DFT results

With DFT (PBEsol), we obtain for CuCrO2 (R-3m) an a of 2.895 angstrom and a c lattice constant of 17.256 angstrom. Experimentally, it has a = 2.973, c = 17.086 Å (delafossite 3R, ceramic, 300 K, hexagonal setting, powder XRD).